Computed values

According to the Hubbard-I limit (on PBEsol, with multiplets scaled to measurement), Eu2PO3N in C2/m has a valence of the f ion in the Hubbard-I limit of 2.